DFT results

r²SCAN predicts that beta-Mg17Al12 has an interband imaginary permittivity ε″ at 3 eV of 7.0 and an interband imaginary permittivity ε″ at 5 eV of 1.2.

r²SCAN predicts that ScPd5S in P4/mmm has a basal-plane resistivity due to electron-phonon scattering at 300 K of 66.69 μΩ·cm, a phonon resistivity ρph parallel to c at T = 300 K of 45.14 μΩ·cm, an EPC constant λ of 0.398 and a mean free path le of conduction electrons at 300 K of 4.460 nm.

r²SCAN gives Sr2RhIrN2 in Pmmm (remark: metallic, and in good metals electrons carry most of the heat) a K/G of 2.10, a longitudinal elastic wave velocity (vl) of 4.98 km/s, a transverse sound velocity of 2.69 km/s, a Debye velocity of 3.00 km/s, a θD of 338 K and a κL,min of 0.82 W/m·K.

r2SCAN shifted to the HSE06 gap predicts that Li4RhSnO6 in No. 5 has a principal refractive index at 589 nm (5° from a) of 1.24, an index of refraction at 589 nm almost perpendicular to the ab-plane of 2.19 and a refractive index for 589 nm light polarised parallel to the b-axis of 4.20.

r²SCAN predicts that BaNb2N4 in No. 9 has a bulk modulus (K) of 28.1 GPa.

r2SCAN+rVV10 and r2SCAN predicts that La2Se2S in No. 36 has a stiffness matrix element C11 of 108 GPa, a stiffness matrix element C12 of 41.4 GPa, a stiffness matrix element C13 of 53.2 GPa, a stiffness matrix element C22 of 98.0 GPa, a stiffness matrix element C23 of 42.2 GPa and a stiffness matrix element C33 of 76.2 GPa.

r²SCAN gives LiThF5 in I41/a an effective mass of electrons along the crystallographic c axis of 38 mₑ.

r2SCAN with HSE06 band edges predicts that a S atom occupying an O lattice site in Pb4O(BO3)(PO4) in No. 14 (4e site at (0.21, 0.72, 0.16), most favorable growth conditions for the defect) (remark: further charges may be stable) has a formation energy (EF = Eg/2) of 1.07 eV.

HSE gives silver thioarsenate in No. 31 (+2% (100) biaxial strain) a distance from silver to the furthest atom in its first coordination sphere of 2.617 Å and a strain along the (100) plane normal of -2.158 %.

HSE predicts that Ag2CdSiSeTe3 in No. 8 (-3.6% (100) biaxial strain, out-of-plane dimension fixed) has a mean nearest-neighbour distance of 2.488 Å, a shortest Si–neighbor distance in the first coordination shell of 2.266 Å and a distance from silicon to the furthest atom in its first coordination sphere of 2.514 Å.

When GeAs (C2/m) is measured, the band gap is 0.8 eV (monoclinic layered, single crystal, 77 K, scanning tunnelling spectroscopy). HSE gives monoclinic germanium arsenide a calculated energy band gap of 0.9 eV.

r²SCAN predicts that Li2AgP2O7 in No. 15 has a V/N of 13 Å³ per atom.

r2SCAN+rVV10 predicts that C14H20O2S in No. 1 has a hole mass along an axis tilted 7° from [110] of 2.2 mₑ and a m* of holes at 23° from the normal to (100) of 32 mₑ.

r2SCAN+U predicts that Mn9TiO20 in C2/m has an absolute difference between majority- and minority-spin VBM energies of 0.19 eV and a fully spin-polarised energy range at the bottom of the conduction band of 0.11 eV.

r²SCAN predicts that Pd4AuSe8 in No. 216 has a small-sphere absorption in water over the 400–700 nm range of 16 μm²/μm³ and a small-sphere absorption in water over the 700–1350 nm range of 4.6 μm²/μm³.

r2SCAN+U gives NiPdPuO6 in P-31c a nickel site moment of 1.68 μB, a palladium site moment of 0.03 μB, a plutonium site moment of 2.26 μB and an oxygen site moment of -0.07 μB.

r2SCAN+rVV10 with HSE06 band edges predicts that CaSe (100) [Fm-3m] with a Si (100) [Fd-3m] overlayer has a valence-band edge of Si above that of CaSe of 1.61 eV and a conduction-band edge of Si above that of CaSe of -0.12 eV.

r2SCAN+rVV10 gives BaGaSbF in No. 129 an average Bader charge of Ba of 1.55 e, an average Bader charge of Ga of 0.07 e, an average Bader charge of Sb of -0.74 e and an average Bader charge of F of -0.88 e.

r2SCAN+rVV10 predicts that Ag3TaTe4 in No. 215 (T/K = 600) has a κL of 0.96 W/m·K, a lattice thermal conductivity κl in the absence of isotopic disorder of 0.96 W/m·K, a phonon thermal conductivity for a grain size of 100 nm of 0.62 W/m·K, a phononic thermal diffusivity of 0.75 mm²/s, a volumetric heat capacity at constant volume of 1.28 MJ/(m³ K) and a heat-capacity-weighted phonon–phonon linewidth in per cent of frequency of 5.9.

r2SCAN+rVV10 predicts that I41md NbP(101) on F-43m CdS(110) (remark: this method failed a lab check: work of separation) has a work of separation per unit area of 1.66 J m-2.

r²SCAN gives ullmannite-type PdSbS in P213 an interband imaginary permittivity ε″ at 3 eV of 17 and an interband imaginary permittivity ε″ at 5 eV of 6.8.

r2SCAN+rVV10 predicts that the K2S (111) [Fm-3m]/Rb2S (111) [Fm-3m] interface has a work of separation per unit area of 0.495 J m-2, a shortest interfacial contact distance of 3.20 Å and an interface dipole of 0.767 eV.

PET-OMat-S (machine-learned potential) gives SnPb3SSe2Te in No. 25 a ΔHf of -0.5 eV atom⁻¹.

r²SCAN gives Y6Ru5Cu in No. 71 a partial DOS of Y 4d states at EF per eV and Y atom of 0.40, a partial DOS of Ru 4d states at EF per eV and Ru atom of 0.48 and a partial DOS of Cu 3d states at EF per eV and Cu atom of 0.083.

r²SCAN predicts that Li4Cu2GaGe in No. 115 has a real part of the dielectric function at 633 nm of -12 and an Im(ε) at 633 nm of 2.6.

r2SCAN+rVV10 gives NaSc5Te8 in No. 12 a calculated energy band gap of 0.5 eV.

r2SCAN+rVV10 gives the V2B3 (010) [Cmcm]/YB2 (10-11) [P6/mmm] interface a work of separation per unit area of 3.83 J m-2, a shortest interfacial contact distance of 1.79 Å and a ΔΦ (V2B3 relative to YB2) of 0.59 eV.

r2SCAN+rVV10 predicts that K2As in No. 166 has an effective mass of holes in the a–b plane of 3.4 mₑ and a mh* along c of 2.6 mₑ.

r2SCAN with HSE06 band edges gives crystalline Zr3NbC4/amorphous HfO2 (remark: a learned potential made the glass; doubtful) a p-type SBH of 3.79 eV.

r²SCAN gives lithium hexafluoroniobate in No. 148 a highest longitudinal-optic (LO) polar mode frequency of 716 1/cm.

r²SCAN gives CaLa5Al3 in No. 193 a partial DOS of Ca 3d states at EF per eV and Ca atom of 0.19, a partial DOS of La 5d states at EF per eV and La atom of 1.22, a partial DOS of La 4f states at EF per eV and La atom of 0.13 and a partial DOS of Al 3p states at EF per eV and Al atom of 0.39.

r2SCAN+SOC predicts that electrons in AgAl3As2Se2 in P-4m2 has a peak relaxation-time-normalized power factor at 300 K with S at least 100 μV K⁻¹ in absolute value of 1.8 ×10¹⁰ W/(m K² s) and a peak relaxation-time-normalized power factor at 600 K with S at least 100 μV K⁻¹ in absolute value of 20 ×10¹⁰ W/(m K² s).